First-principles data

With r2SCAN+rVV10, we obtain for chenite (Pb₄Cu(SO₄)₂(OH)₆) an average volume per atom of 11.9 Å³/atom. Measurements on it find a volume of 12.11 Å³/atom (diffraction).